Calculated properties

DFT-PBEsol predicts that tetragonal HfSiS in P4/nmm has an entropy at 298.15 K of 72.69 J/(mol K).
DFT-PBEsol gives rock-salt KCl in Fm-3m a linear CTE α_avg (300 K) of 37.86 10⁻⁶/K, a Grüneisen parameter at 300 K of 1.602, an isobaric heat capacity at 300 K of 51.20 J/(mol K) and an entropy at 298.15 K of 82.92 J/(mol K). As measured, it has a linear thermal expansion coefficient of 37.1 10⁻⁶/K (300 K), a Grüneisen parameter of 1.45 (295 K, quoted experimental value), a heat capacity of 51.3 J/(mol K) (298.15 K, evaluated compilation) and a standard entropy of 82.68 J/(mol K) (298 K).
PET-OMAD, quasi-harmonic to first order, at constant pressure (on a structure that the potential relaxed and DFT didn't) gives CuAu-type InMg a Cp at 300 K (MLIP) of 51.2 J/(mol K).
PBEsol, harmonic, at constant volume predicts that tetragonal CuLi2BSb2 in P-4m2 (element: Sb) has a constant-volume heat capacity at 298 K (PBEsol, harmonic approximation) of 131.4 J/(mol K).
a learned potential, harmonic, on a structure that the potential relaxed and DFT didn't gives orthorhombic Zn5NdSr2 in Cmcm an upper edge divided by lower edge of the lowest-frequency gap in the phonon spectrum computed with a machine-learning force field (1 without a gap) of 1, a ZPE (MLIP) of 19.2 meV/atom and a S_vib (298 K, MLIP) of 356.8 J/(mol K).
DFT-PBEsol predicts that L10 AuCu in P4/mmm (at 3 GPa) has a lowest Γ-point phonon frequency excluding acoustic modes (imaginary reported as negative) of 159.2 1/cm, a linear CTE α_avg (300 K) of 12.54 10⁻⁶/K, a Grüneisen parameter at 300 K of 2.440, an isobaric heat capacity at 300 K of 49.78 J/(mol K) and an entropy at 298.15 K of 78.50 J/(mol K). In experiments on AuCu (phase not stated) at ambient pressure, the heat capacity is 11.9 cal/(mol K) (298.15 K). In experiments on Cu0.5Au0.5 (alloy, Fm-3m) at ambient pressure, the standard entropy is 41.36 J/(mol K) (298.15 K, calorimetry 20-298 K). In experiments on AuCu (ordered, face-centred tetragonal, P4/mmm) at ambient pressure, the linear thermal expansion coefficient is 13.3 10⁻⁶/K (293 K).
PBEsol, harmonic, at constant volume predicts that LiZnGa in P-6m2 has a constant-volume heat capacity at 298 K (PBEsol, harmonic approximation) of 69.3 J/(mol K).
PET-MAD, harmonic (on a structure that the potential relaxed and DFT didn't) predicts that hexagonal BeZrSi in P-6m2 has an upper edge divided by lower edge of the lowest-frequency gap in the phonon spectrum computed with a machine-learning force field (1 without a gap) of 1.18, a ZPE (MLIP) of 64.7 meV/atom, a S_vib (298 K, MLIP) of 58.5 J/(mol K) and a MLIP harmonic CV(298 K) of 58.2 J/(mol K).
PET-OMAD, quasi-harmonic to first order, at constant pressure, on a structure that the potential relaxed and DFT didn't gives cubic ZrMg in Pm-3m a Cp at 300 K (MLIP) of 47.4 J/(mol K).
PBEsol, harmonic, at constant volume gives cubic IrTlCs2Br6 in Fm-3m (element: Cs) a constant-volume heat capacity at 298 K (PBEsol, harmonic approximation) of 244 J/(mol K).
harmonic phonons (r2SCAN+U, with PBEsol+U's Born charges) gives monoclinic Cr2Li7O6F3 in C2/m a high-to-low edge ratio of the lowest vibrational band gap in r2SCAN with a Hubbard U correction (1 if no gap exists) of 1, a zero-point energy (r2SCAN+U) of 70.5 meV/atom, a r2SCAN+U vibrational entropy S_vib at 298 K of 275 J/(mol K) and a harmonic lattice specific heat at T = 298 K at the r²SCAN+U level of 338 J/(mol K).
DFT-PBEsol predicts that cubic WV3 in Fm-3m has a linear CTE α_avg (300 K) of 6.828 10⁻⁶/K, a Grüneisen parameter at 300 K of 1.608, an isobaric heat capacity at 300 K of 96.24 J/(mol K) and an entropy at 298.15 K of 115.56 J/(mol K).
DFT-PBEsol predicts that tetragonal Rh2CaGe2 in I4/mmm has a lowest Γ-point phonon frequency excluding acoustic modes (imaginary reported as negative) of 146.0 1/cm, a linear CTE α_avg (300 K) of 9.925 10⁻⁶/K, a Grüneisen parameter at 300 K of 1.557, an isobaric heat capacity at 300 K of 119.40 J/(mol K) and an entropy at 298.15 K of 158.55 J/(mol K).
DFT-PBEsol predicts that rock-salt KI has a linear CTE α_avg (300 K) of 40.85 10⁻⁶/K, a Grüneisen parameter at 300 K of 1.576, an isobaric heat capacity at 300 K of 52.12 J/(mol K) and an entropy at 298.15 K of 106.78 J/(mol K). Measurements on it find a linear thermal expansion coefficient of 40 10⁻⁶/K (300 K), a Grüneisen parameter of 1.63 (298.15 K, thermodynamic), a heat capacity of 55 J/(mol K) (298 K) and a standard entropy of 106.3 J/(mol K) (298.15 K).
r2SCAN+rVV10, harmonic, at constant volume predicts that half-Heusler CdLiSb has an isochoric heat capacity at 298 K from r2SCAN harmonic lattice dynamics of 70.8 J/(mol K).
PBEsol, harmonic predicts that Cs2AgInCl6 double perovskite in Fm-3m has a top-to-bottom frequency ratio of the lowest-lying gap in the PBEsol phonon spectrum (1 when there is no gap) of 1.09, a PBEsol zero-point energy of 20.0 meV/atom, a vibrational contribution to the entropy at T = 298 K from DFT-PBEsol of 467 J/(mol K), a constant-volume heat capacity at 298 K (PBEsol, harmonic approximation) of 242 J/(mol K) and an octahedral tilt mode frequency (PBEsol, negative if imaginary) of 36 1/cm.
PBEsol, harmonic gives cubic InCdRh2 in Fm-3m a top-to-bottom frequency ratio of the lowest-lying gap in the PBEsol phonon spectrum (1 when there is no gap) of 1, a PBEsol zero-point energy of 27.1 meV/atom and a vibrational contribution to the entropy at T = 298 K from DFT-PBEsol of 142.8 J/(mol K).
DFT-PBEsol gives tetragonal B3N2As in I-4m2 an entropy at 298.15 K of 49.140 J/(mol K).
harmonic phonons (r2SCAN+U, with PBEsol+U's Born charges) gives alpha-VLi3F6 a high-to-low edge ratio of the lowest vibrational band gap in r2SCAN with a Hubbard U correction (1 if no gap exists) of 1, a zero-point energy (r2SCAN+U) of 58.0 meV/atom, a r2SCAN+U vibrational entropy S_vib at 298 K of 205 J/(mol K) and a harmonic lattice specific heat at T = 298 K at the r²SCAN+U level of 203 J/(mol K).
PBEsol, harmonic predicts that tetragonal BiTl3Hg in I4mm has a top-to-bottom frequency ratio of the lowest-lying gap in the PBEsol phonon spectrum (1 when there is no gap) of 1, a PBEsol zero-point energy of 8.7 meV/atom and a vibrational contribution to the entropy at T = 298 K from DFT-PBEsol of 322.5 J/(mol K).
DFT-PBEsol predicts that rock-salt ZrC in Fm-3m has a linear CTE α_avg (300 K) of 5.462 10⁻⁶/K, a Grüneisen parameter at 300 K of 1.585, an isobaric heat capacity at 300 K of 37.88 J/(mol K) and an entropy at 298.15 K of 32.68 J/(mol K). Experiment gives it a linear thermal expansion coefficient of 6.6 10⁻⁶/K (ceramic, mean up to this temperature), a heat capacity of 38.1 J/(mol K) (301.41 K, zone-refined, 11.20 wt% C) and a standard entropy of 33.32 J/(mol K) (298 K).
r2SCAN, harmonic, at constant volume predicts that monoclinic TaNa2SbO6 in P2_1/c (element: Sb) has an isochoric heat capacity at 298 K from r2SCAN harmonic lattice dynamics of 194 J/(mol K).
PBEsol, harmonic predicts that hexagonal ZnCsAs in P6_3/mmc (element: Cs) has a top-to-bottom frequency ratio of the lowest-lying gap in the PBEsol phonon spectrum (1 when there is no gap) of 1.06, a PBEsol zero-point energy of 20.6 meV/atom, a vibrational contribution to the entropy at T = 298 K from DFT-PBEsol of 138.0 J/(mol K), a constant-volume heat capacity at 298 K (PBEsol, harmonic approximation) of 72.6 J/(mol K), an average Cs vibrational frequency (PBEsol) of 53 1/cm and a one-dimensional root mean square displacement of cesium atoms at 298 K (PBEsol) of 0.157 Å.
DFT-PBEsol gives cubic SnPd2Li in Fm-3m a lowest Γ-point phonon frequency excluding acoustic modes (imaginary reported as negative) of 120.0 1/cm, a linear CTE α_avg (300 K) of 13.85 10⁻⁶/K, a Grüneisen parameter at 300 K of 2.063, an isobaric heat capacity at 300 K of 95.76 J/(mol K) and an entropy at 298.15 K of 140.64 J/(mol K).